Crystal; Symmetry; System; Theory; Mean atomic volume [Å³ per atom]; measured
BaSiH2; No. 62; -; PBEsol; 17.1; -
BaCaTi2O6; No. 146; -; r²SCAN; 12.2; -
TiTaW2; P-3m1; +1% uniaxial strain along [11-20]; PET-OMAD-S (machine-learned potential); 16.2; -
alpha-GaN; -; -; PBEsol; 11.4; volume 11.52 Å³/atom (diffraction)
AcAlI; P-3m1; -; r2SCAN+rVV10; 36.1; -
Mo2N3; No. 187; -; r2SCAN+rVV10; 9.7; -
α-Mg3Sb2; -; -; LDA; 24.9; volume 26.18 Å³/atom (diffraction)
ZnHfF6; No. 149; -; r²SCAN; 13.3; -
rock-salt BaTe; No. 225; at 2 GPa; PBEsol; 39.7; BaTe (Fm-3m) at ambient pressure: volume 42.62 Å³/atom (diffraction)
Ba2Ag3Ge5; No. 115; -; r²SCAN; 23.1; -
Ti3GaB2; No. 47; -; PBE; 12.4; -
BeZn2S3; P3m1; -; PBEsol; 17.6; -